Reported measurements

Task: give the experimental result for V5Si3 (D8_8, P63/mcm, 16 atoms per cell).
Answer: unit-cell volume 213.5 Å³

Task: give the experimental result for BaCuSi4O10 (Han blue, tetragonal, P4/ncc, 64 atoms per cell, from ancient faience bead).
Answer: unit-cell volume 891.6 Å³

Q: What unit-cell volume has been measured for Al3Nb (tetragonal, I4/mmm, Z = 2)?
A: 127.6 Å³.

Q: What unit-cell volume has been measured for NaSmP4O12 (P21/c, 72 atoms per cell, 293 K, diffraction)?
A: 927.2 Å³.